| crystal | space group | case | method | volume [Å³ per atom] | measured |
|---|---|---|---|---|---|
| niobium monoxide | Pm-3m | -0.5% strain applied along the [111] axis | HSE | 12.3 | unstrained NbO (Pm-3m): volume = 12.44 Å³/atom (diffraction) |
| Li3ClF2 | Immm | - | r²SCAN | 11.2 | - |